{"formula": "CaSiAs₂", "sg": "I4̄2d", "xc": "PBEsol", "harmonic average of the effective mass of holes over crystal directions [m0]": 0.246}
{"formula": "Mg6SeS5", "sg": "C2/m", "case": "S on Se's site", "xc": "r2SCAN with HSE06 band edges", "(+/0) CTL above the VBM [eV]": 0.10, "(+/0) CTL below the CBM [eV]": 3.44}
{"formula": "BeB₂O₄", "sg": "R3̄", "xc": "HSE06", "K_HSE06 [GPa]": 271, "shear modulus (HSE06) [GPa]": 175, "Young's modulus calculated with HSE06 [GPa]": 431}
{"formula": "InVO(PO4)", "sg": "P-1", "case": "at 300 K", "xc": "r2SCAN+U", "κL,a [W m⁻¹ K⁻¹]": 5.5, "lattice thermal conductivity along the b axis [W m⁻¹ K⁻¹]": 6.5, "phonon thermal conductivity parallel to c [W m⁻¹ K⁻¹]": 4.7}
{"formula": "Cu2ZnSnSe3S", "sg": "P1", "xc": "r2SCAN", "D_calc [g/cm^3]": 5.42, "formation energy with respect to competing phases [meV per atom]": 16, "cohesive energy per atom [eV/atom]": 3.38}
{"formula": "CoNi₂Be₃", "sg": "P3̄m1", "xc": "r2SCAN", "electron-phonon resistivity at 300 K [uOhm cm]": 4.5}
{"formula": "Ba₂In₂Bi₂P", "sg": "C2/m", "xc": "r2SCAN+rVV10", "Fermi-level density of states [per eV per atom]": 0.26}
{"formula": "TiPt₂Ga", "sg": "Pmmn", "case": "neutral vacancy on the Ga sublattice, 32-atom supercell", "xc": "optPBE-vdW", "electronic density of states near the Fermi level (within about 0.4 eV) [states/eV per atom]": 0.557}
{"formula": "C₆H₁₁O₅N", "sg": "P1", "xc": "r2SCAN+rVV10", "V/N [Å³/atom]": 7.8, "experimental value": "volume 8.15 Å³/atom (150 K, diffraction)"}
{"formula": "SnSbSe₃", "sg": "R3m", "xc": "r2SCAN+rVV10", "ratio of absorption cross-section to particle volume for a small sphere suspended in water at wavelengths of 400 to 700 nm [μm²/μm³]": 8.3, "ratio of absorption cross-section to particle volume for a small sphere suspended in water at wavelengths of 700 to 1350 nm [μm²/μm³]": 4.5}
{"formula": "LaCuSe₂", "sg": "P2/m", "xc": "r2SCAN+rVV10", "convex hull distance ΔE_hull [meV per atom]": 102, "cohesive energy per atom [eV/atom]": 4.89, "D_calc [g/cm^3]": 5.90, "experimental value": "LaCuSe2 (monoclinic, P21/c): density 6.65 g/cm³ (X-ray)"}
{"formula": "3R-MoSe₂", "case": "uniaxially strained by +2% along [0001]", "xc": "GFN1-xTB (tight binding)", "remark": "doubtful: it relaxed to a cell whose proportions differ from the given one's by over 8%", "harmonic average of the effective mass of holes over crystal directions [m0]": 1.601, "strain energy Es [meV per atom]": 1.408, "σ_uniaxial (tensile > 0) [GPa]": 1.080, "experimental value": "MoSe2 (phase not stated): hole mass 0.67 m_e (monolayer, spin-resolved, lighter of two spin-split valence bands)"}
{"formula": "AgGa₂AsSe₂", "sg": "I4̄m2", "case": "Se on the As site, at the chemical potential limit most favorable to the defect", "xc": "r2SCAN+rVV10 with HSE06 band edges", "defect formation energy at mid-gap [eV]": 0.35}
{"formula": "Ca₂Pt₅Si₂", "sg": "P4/mmm", "xc": "r2SCAN", "free-carrier plasma frequency [eV]": 3.54, "r.m.s. Fermi speed [×10⁵ m/s]": 4.78, "bulk resistivity × electron mean free path [×10⁻¹⁶ Ω m²]": 23.4, "ħω_p,min [eV]": 3.07, "largest principal value of ωp [eV]": 3.76, "ρ × λ (best axis) [×10⁻¹⁶ Ω m²]": 21.5}
{"formula": "Sr₂Pd₃ZnGe₄", "sg": "P4̄m2", "xc": "PBEsol", "incompressibility [GPa]": 90}
{"formula": "La₃SnTe₂", "sg": "Immm", "xc": "r2SCAN+rVV10", "bulk resistivity times mean free path along the axis where the product is largest [×10⁻¹⁶ Ω m²]": 33.3}